Simulation summary

crystal	symmetry	case	method	remark	volume [Å³ per atom]	observed
Rb3MgHg2F9	P-3m1	-	r²SCAN	-	16.6	-
V9Cr3Cu3Ga4SiC4	R3	-	r²SCAN	-	11.5	-
Ca₂Pd	I4/mcm, no. 140	-	GGA-PBEsol	-	26.3	-
wurtzite CdS	P63mc	+1.5% biaxial strain in the (0001) plane	PBEsol+D3	-	24.5	unstrained CdS (P63mc): volume = 25.12 Å³/atom (diffraction)
TeS	P1, no. 1	-	r²SCAN	doubtful: it relaxed to a cell whose proportions differ from the given one's by over 8%	30.3	-
NaBC	P6₃/mmc, no. 194	+1.5% biaxial strain in the (0001) plane	r²SCAN+D3(BJ)-ATM	-	9.6	-
Ru₅Pt₄	I4/mmm, no. 139	-	PET-OMAD-S (machine-learned potential)	-	14.0	-
Zn₅CdSnO₈	Immm, no. 71	-	GGA-PBEsol	-	11.2	-